Calculated properties

Task: estimate the r2SCAN+U+rVV10 result for Ag2Cl6Cu (No. 14).
Answer: energy above hull 1 meV/atom, states at Fermi level 0.05 per eV per atom, unenhanced Sommerfeld coefficient 1.17 mJ/(mol K²) and density 4.04 g/cm³

Q: What does r2SCAN give for WCoRh2 (Amm2)?
A: The energy above hull is 49 meV/atom, the cohesive energy is 6.04 eV/atom, the states at Fermi level is 0.48 per eV per atom, the unenhanced Sommerfeld coefficient is 4.52 mJ/(mol K²), the density is 13.89 g/cm³ and the formation energy with spin-orbit coupling is -0.142 eV/atom.

Task: estimate the r2SCAN+rVV10 result for PtRuSb6 (No. 12).
Answer: energy above hull 0.0 meV/atom, cohesive energy 4.04 eV/atom, states at Fermi level 0.003 per eV per atom, unenhanced Sommerfeld coefficient 0.056 mJ/(mol K²), density 8.41 g/cm³ and formation energy with spin-orbit coupling -0.335 eV/atom

Q: What does r2SCAN give for AuBaGeSn2 (No. 107)?
A: The energy above hull is 22 meV/atom, the cohesive energy is 3.69 eV/atom, the states at Fermi level is 0.20 per eV per atom, the unenhanced Sommerfeld coefficient is 2.35 mJ/(mol K²), the density is 8.09 g/cm³ and the formation energy with spin-orbit coupling is -0.530 eV/atom.

Q: What does r2SCAN give for NiIrZn (C2/m)?
A: The energy above hull is 22 meV/atom, the cohesive energy is 4.57 eV/atom, the states at Fermi level is 0.59 per eV per atom, the unenhanced Sommerfeld coefficient is 4.17 mJ/(mol K²), the density is 13.83 g/cm³ and the formation energy with spin-orbit coupling is -0.162 eV/atom.

Q: What does r2SCAN give for Al5CuPt6 (No. 71)?
A: The energy above hull is 56 meV/atom, the cohesive energy is 5.60 eV/atom, the states at Fermi level is 0.26 per eV per atom, the unenhanced Sommerfeld coefficient is 7.4 mJ/(mol K²), the density is 13.37 g/cm³ and the formation energy with spin-orbit coupling is -0.908 eV/atom.

Task: estimate the r2SCAN result for AgK2 (No. 191).
Answer: energy above hull 222 meV/atom, cohesive energy 1.30 eV/atom, states at Fermi level 0.39 per eV per atom, unenhanced Sommerfeld coefficient 2.73 mJ/(mol K²) and density 2.72 g/cm³

Task: estimate the r2SCAN+rVV10 result for Pb6BiSb2I3 (C2/m).
Answer: energy above hull 5 meV/atom, cohesive energy 2.90 eV/atom, states at Fermi level 0.006 per eV per atom, unenhanced Sommerfeld coefficient 0.18 mJ/(mol K²), density 7.99 g/cm³ and formation energy with spin-orbit coupling -0.251 eV/atom

Task: estimate the r2SCAN result for Ti6Pd5Sb (Cmmm).
Answer: energy above hull 54 meV/atom, cohesive energy 4.79 eV/atom, states at Fermi level 0.74 per eV per atom, unenhanced Sommerfeld coefficient 21.0 mJ/(mol K²), density 8.10 g/cm³ and formation energy with spin-orbit coupling -0.528 eV/atom

Q: What does r2SCAN give for FeGeNb (No. 38)?
A: The energy above hull is 19 meV/atom, the cohesive energy is 5.34 eV/atom, the states at Fermi level is 0.52 per eV per atom, the unenhanced Sommerfeld coefficient is 3.66 mJ/(mol K²) and the density is 8.36 g/cm³.

Q: What does r2SCAN give for As2Ni2Y (No. 139)?
A: The energy above hull is 69 meV/atom, the cohesive energy is 4.66 eV/atom, the states at Fermi level is 0.33 per eV per atom, the unenhanced Sommerfeld coefficient is 3.90 mJ/(mol K²) and the density is 7.45 g/cm³.

Task: estimate the r2SCAN+rVV10 result for EuScSb (I4/mmm).
Answer: energy above hull 0.0 meV/atom, cohesive energy 4.18 eV/atom, states at Fermi level 0.62 per eV per atom, unenhanced Sommerfeld coefficient 4.35 mJ/(mol K²), density 6.28 g/cm³ and formation energy with spin-orbit coupling -1.046 eV/atom

Task: estimate the r2SCAN result for Co4Y (No. 139).
Answer: energy above hull 57 meV/atom, cohesive energy 4.66 eV/atom, states at Fermi level 0.66 per eV per atom, unenhanced Sommerfeld coefficient 7.80 mJ/(mol K²) and density 7.28 g/cm³

Measurements on O2Ru (P42/mnm) find a cohesive energy of 5.02 eV per atom (heats of formation), a Sommerfeld coefficient of 5.13 mJ/(mol K²) (from 1.1 to 10 K, from the heat capacity, on a single crystal) and a density of 7.05 g/cm³.
Task: estimate the r2SCAN result for O2Ru (No. 12).
Answer: energy above hull 80 meV/atom, cohesive energy 5.11 eV/atom, states at Fermi level 0.41 per eV per atom, unenhanced Sommerfeld coefficient 2.91 mJ/(mol K²) and density 6.61 g/cm³

Task: estimate the r2SCAN result for C5WZr4 (No. 166).
Answer: energy above hull 57 meV/atom, cohesive energy 7.66 eV/atom, states at Fermi level 0.24 per eV per atom, unenhanced Sommerfeld coefficient 5.6 mJ/(mol K²), density 8.14 g/cm³ and formation energy with spin-orbit coupling -0.773 eV/atom

Task: estimate the r2SCAN result for Co3Si (No. 59).
Answer: energy above hull 81 meV/atom, cohesive energy 4.87 eV/atom, states at Fermi level 1.11 per eV per atom, unenhanced Sommerfeld coefficient 10.44 mJ/(mol K²) and density 8.05 g/cm³

Q: What does r2SCAN give for Dy3Ga2Mn3Si (No. 189)?
A: The energy above hull is 28 meV/atom, the states at Fermi level is 0.47 per eV per atom, the unenhanced Sommerfeld coefficient is 9.90 mJ/(mol K²), the density is 7.59 g/cm³ and the net moment without 4f moments is 0.00 μB per formula unit.

Q: What does r2SCAN give for Au5BiZn (No. 123)?
A: The energy above hull is 68 meV/atom, the cohesive energy is 3.00 eV/atom, the states at Fermi level is 0.28 per eV per atom, the unenhanced Sommerfeld coefficient is 4.69 mJ/(mol K²), the density is 14.99 g/cm³ and the formation energy with spin-orbit coupling is -0.007 eV/atom.

Experiment gives CrB4 (Pnnm) a density of 4.25 g/cm³ (theoretical density).
Task: estimate the r2SCAN result for CrB4 (Immm).
Answer: energy above hull 9 meV/atom, cohesive energy 5.91 eV/atom, states at Fermi level 0.09 per eV per atom, unenhanced Sommerfeld coefficient 1.00 mJ/(mol K²) and density 4.30 g/cm³

Q: What does r2SCAN give for Ti3FeCu2Al3 (P-62m)?
A: The energy above hull is 104 meV/atom, the cohesive energy is 4.43 eV/atom, the states at Fermi level is 0.53 per eV per atom, the unenhanced Sommerfeld coefficient is 11.34 mJ/(mol K²) and the density is 5.22 g/cm³.

Task: estimate the r2SCAN result for Ag8LaZn4 (No. 139).
Answer: energy above hull 0.0 meV/atom, cohesive energy 2.68 eV/atom, states at Fermi level 0.36 per eV per atom, unenhanced Sommerfeld coefficient 11.0 mJ/(mol K²) and density 9.10 g/cm³

Task: estimate the r2SCAN result for NbZn2 (No. 227).
Answer: energy above hull 0.0 meV/atom, cohesive energy 3.36 eV/atom, states at Fermi level 0.38 per eV per atom, unenhanced Sommerfeld coefficient 2.67 mJ/(mol K²) and density 8.41 g/cm³

Task: estimate the r2SCAN result for C2Ti4Zn (No. 63).
Answer: energy above hull 41 meV/atom, cohesive energy 5.74 eV/atom, states at Fermi level 0.47 per eV per atom, unenhanced Sommerfeld coefficient 7.77 mJ/(mol K²) and density 5.15 g/cm³

Task: estimate the r2SCAN result for AsNi6Si (No. 123).
Answer: energy above hull 35 meV/atom, cohesive energy 4.71 eV/atom, states at Fermi level 0.47 per eV per atom, unenhanced Sommerfeld coefficient 8.88 mJ/(mol K²) and density 8.76 g/cm³

Task: estimate the r2SCAN result for CaAs2 (Pnma).
Answer: energy above hull 21 meV/atom, cohesive energy 3.47 eV/atom, states at Fermi level 0.07 per eV per atom, unenhanced Sommerfeld coefficient 0.51 mJ/(mol K²) and density 4.54 g/cm³

Q: What does r2SCAN give for CoGa2Ti (No. 63)?
A: The energy above hull is 80 meV/atom, the cohesive energy is 4.15 eV/atom, the states at Fermi level is 0.48 per eV per atom, the unenhanced Sommerfeld coefficient is 4.52 mJ/(mol K²) and the density is 7.33 g/cm³.

Q: What does r2SCAN give for CoHf3Sb2Zr3 (No. 189)?
A: The energy above hull is 0.0 meV/atom, the cohesive energy is 5.71 eV/atom, the states at Fermi level is 0.65 per eV per atom, the unenhanced Sommerfeld coefficient is 13.68 mJ/(mol K²), the density is 9.84 g/cm³ and the formation energy with spin-orbit coupling is -0.606 eV/atom.

Q: What does r2SCAN give for Ba2AgAu6Ga (R-3m)?
A: The energy above hull is 74 meV/atom, the cohesive energy is 3.54 eV/atom, the states at Fermi level is 0.40 per eV per atom, the unenhanced Sommerfeld coefficient is 9.5 mJ/(mol K²), the density is 10.7 g/cm³ and the formation energy with spin-orbit coupling is -0.502 eV/atom.

Q: What does r2SCAN give for In3NiY8 (No. 186)?
A: The energy above hull is 0.0 meV/atom, the cohesive energy is 4.19 eV/atom, the states at Fermi level is 0.54 per eV per atom, the unenhanced Sommerfeld coefficient is 15.2 mJ/(mol K²) and the density is 5.60 g/cm³.

Q: What does r2SCAN give for GeNb8 (No. 69)?
A: The energy above hull is 95 meV/atom, the cohesive energy is 6.22 eV/atom, the states at Fermi level is 0.83 per eV per atom, the unenhanced Sommerfeld coefficient is 17.55 mJ/(mol K²) and the density is 8.51 g/cm³.

Task: estimate the r2SCAN result for Rh6Ti5Zr (No. 65).
Answer: energy above hull 31 meV/atom, cohesive energy 5.95 eV/atom, states at Fermi level 0.78 per eV per atom, unenhanced Sommerfeld coefficient 22.0 mJ/(mol K²) and density 8.57 g/cm³

Task: estimate the r2SCAN result for HfMn4Pt15 (No. 123).
Answer: energy above hull 3 meV/atom, cohesive energy 5.87 eV/atom, states at Fermi level 0.69 per eV per atom, unenhanced Sommerfeld coefficient 32.8 mJ/(mol K²), density 18.18 g/cm³ and formation energy with spin-orbit coupling -0.619 eV/atom